DFT results

We ran r2SCAN+D3(BJ) on a 2D sheet of lead tetrafluoride (I4/mmm, no. 139) (2-layer) and found that its cleavage energy is 0.39 J/m2.

When thorium nitride iodide (P4/nmm, no. 129) is calculated with vdW-DF-cx, the density is 8.13 g/cm³ and the energy above competing phases is -339 meV/atom.

When the Pd-In compound Pd2In3 (P-3m1, no. 164) is calculated with DFT (r2SCAN), the volume is 20.0 Å³/atom.

We ran PET-MAD, anharmonic (SCPH), static frequency at 300 K, on a structure that the potential relaxed and DFT didn't on Rb2CaSnPo4 (I-42m) (temperature: 300) and found that its static frequency of the lowest optical mode at Γ at 300 K by SCPH in a learned potential is 31 cm⁻¹.

We ran DFT (r2SCAN) on RbKWO4 (rubidium potassium tungsten oxide) (C2/m, no. 12) and found that its density is 4.60 g/cm³, its energy above competing phases is 1 meV/atom and its cohesive energy is 5.36 eV/atom.

We ran DFT (r2SCAN) on ZrSiTe (P4/nmm) and found that its energy of formation is -0.90 eV/atom.

We ran PET-OMAD-S (machine-learned potential) on pyrite-type osmium diselenide and found that its shear modulus (Hill average) is 98.45 GPa, its Young's modulus (Hill average) is 244.9 GPa, its elastic constant C11 is 325.1 GPa, its elastic constant C12 is 76.72 GPa, its elastic constant C44 is 84.24 GPa and its Poisson's ratio (Hill average) is 0.244.

When CaMg2As2 (calcium magnesium arsenide) (P-3m1, no. 164) (at 1 gigapascals) is calculated with GW (G0W0@PBE), the computed smallest direct gap is 2.556 eV.

We ran hybrid DFT (HSE06) on Hg4Rb3Ge3F19 (C2/m, no. 12) and found that its computed least direct gap is 5.33 eV, its computed band gap with spin-orbit coupling is 5.39 eV, its density is 4.62 g/cm³ and its energy above competing phases is 76 meV/atom.

We ran r2SCAN+rVV10 on Al3MgTe4I (P3m1, no. 156) and found that its strongest Raman line above 50 cm⁻¹ is 98 cm⁻¹, its scattering efficiency of the strongest Raman line above 50 cm⁻¹ is 2532.5 10⁻⁹ per cm and steradian, its scattering efficiency of all the Raman lines above 50 cm⁻¹, longitudinal ones aside is 3960.2 10⁻⁹ per cm and steradian, its share of the strongest Raman line in the spectrum's area is 64 % and its highest vibration at Γ, without the longitudinal shift is 433 cm⁻¹.

We ran DFT (r2SCAN) on BaGe2P2 (P4_2mc, no. 105) and found that its density is 4.57 g/cm³, its energy above competing phases is -21 meV/atom and its cohesive energy is 3.94 eV/atom. In the lab, BaGe2P2 (P42mc) shows a density of 4.6 g/cm³ (single crystal, measured density).

We ran DFT (r2SCAN) on NaNO2 (Imm2) (-1% biaxial strain in the (010) plane) and found that its lattice constant b is 5.410 Å, its lattice constant c is 5.442 Å, its density is 2.274 g/cm³, its mean distance to the nearest neighbour is 1.554 Å, its longest distance from Na to its first shell of neighbours is 2.514 Å and its strain normal to the (010) plane is 0.494 %. As measured, NaNO2 (Imm2) has a = 3.665, b = 5.358, c = 5.67 Å (diffraction, on the paper's own axes). As measured, unstrained NaNO2 (Imm2) has a density of 2.17 g/cm³ (293 K, from specific gravity).

We ran DFT (r2SCAN) on K2NbO3(OH) (Fdd2) and found that its volume is 13.2 Å³/atom.

We ran DD-r2SCANH with spin-orbit coupling on lead iodide (Pnnm, no. 58) and found that its excess of the least direct gap over the band gap by DD-r2SCANH is 0.13 eV.

When CuPt-ordered InAlP2 (R3m) is calculated with DFT (PBEsol), the lattice constant a is 4.007 Å, the lattice constant c is 19.65 Å, the density is 3.716 g/cm³ and the mean distance to the nearest neighbour is 2.406 Å.

We ran DFT (r2SCAN) on the Ca-Tl-In compound Ca2Tl3In (P-3m1, no. 164) and found that its density is 8.04 g/cm³, its energy above competing phases is 62 meV/atom, its cohesive energy is 2.50 eV/atom and its states at Fermi level is 0.45 per eV per atom.

We ran PBEsol on Ge: germanium with 1 O, 2 P and 1 H added, and 2 Ge removed, in charge state +1, structure f73151 and found that its energy from the start is 0.94 eV.

We ran DFT (r2SCAN) on gadolinium disulfide (P2_1/c, no. 14) and found that its net moment is 0.00 μB/atom.

When Tl2O (R-3m) is calculated with r2SCAN+rVV10, the density is 10.41 g/cm³ and the cohesive energy is 3.20 eV/atom. In the lab, Tl2O (rhombohedral, R-3m) shows a density of 10.36 g/cm³.

We ran r2SCAN+rVV10 on tungsten dichloride dioxide (Pmc2_1, no. 26) and found that its density is 4.05 g/cm³ and its cohesive energy is 5.14 eV/atom. Experiment gives WO2Cl2 (phase not stated) a density of 4.67 g/cm³.

When Ga2AlP3 (gallium aluminum phosphide) (Imm2, no. 44) is calculated with PBE0@PBE, the computed smallest direct gap is 3.493 eV.